With r2SCAN, we obtain for Cs4KReO6 (space group C2/m) a shortest Re–O bond length of 1.90 Å, a shortest K–O bond length of 2.68 Å and a shortest Cs–O bond length of 2.83 Å.

Calculations on Ru on the Mo site in W2MoAl3N6 (space group P3m1) (1 in 4) with r2SCAN yield an a of 3.014 Å, a unit-cell parameter c of 16.96 Å, a mean dopant–neighbour distance over the 4 closest atoms of 2.077 Å and a volumetric strain based on volume per atom of -0.093 %.

With LDA, we obtain for MnV2S6 (space group C2/m) (remark: doubtful: it includes the strain energy of another functional's geometry) a formation energy of -0.93 eV per atom.

With r2SCAN, we obtain for LuNiAl2 (space group Cmcm) an unscreened Drude ħω_p of 4.17 eV, a minimum unscreened ħω_p over polarizations of 3.26 eV, a lowest plasmon frequency of 15.64 eV, a Q_LSP (−ε′/ε″) at 633 nm of 0.11, an αs (opaque sample) of 42 % and a daylight transmittance of a 10 nm film of 23 %.

With r²SCAN+rVV10, we obtain for C17H14CuN5S (space group P-1) a stiffness coefficient c24 of -0.3 GPa, a stiffness coefficient c25 of 0.2 GPa, a stiffness coefficient c26 of 1.4 GPa, a stiffness coefficient c34 of -1.6 GPa, a stiffness coefficient c35 of -5.0 GPa and a stiffness coefficient c36 of 1.9 GPa.

Calculations on AgTePSe (space group R3m) with PET-MAD-S 1.6 (machine-learned potential) yield a formation energy of 0.14 eV per atom.

Calculations on GaAlB3N5 (space group R3m) (at 20 GPa) with r2SCAN yield a wavenumber of the lowest-lying optical phonon at the Brillouin zone centre (negative if imaginary) of 122.0 1/cm, a directionally averaged lattice thermal conductivity κL at 300 K of 90.64 W/(m K), a phonon thermal conductivity perpendicular to the c-axis at 300 K of 120.7 W/(m K) and an orientation-averaged phonon thermal conductivity at 300 K for isotopically pure material of 98.67 W/(m K).

Calculations on Sc2InGaN4 (space group P3m1) (-0.8% uniaxial strain along [0001]) with GW (G0W0 from r²SCAN) yield a computed minimum vertical band gap of 2.496 eV.

With r2SCAN, we obtain for TlBC4N4 (space group I41/a) a cell volume per atom of 17.8 Å3/atom.

Calculations on MoSSe (space group Cm) with HSE06+D3(BJ) yield a computed band gap of 1.17 eV. In experiments on MoSSe (P3m1), the optical gap is 1.78 eV (film, 1 layer, 0 K, photoluminescence of the neutral exciton).

With r2SCAN, we obtain for AgZn3Ga12 (space group C2/m) a 4d-projected electron count per Ag site in the occupied bands of 9.7, a band center ε_4d − EF of occupied Ag states of -5.44 eV, a 3d-projected electron count per Zn site in the occupied bands of 9.9, a band center ε_3d − EF of occupied Zn states of -7.77 eV, a 4s-projected electron count per Ga site in the occupied bands of 1.3 and a band center ε_4s − EF of occupied Ga states of -5.77 eV.

Calculations on Ba2Pd3Ag (space group R-3m) with r2SCAN yield a computed band gap of 0.00 eV.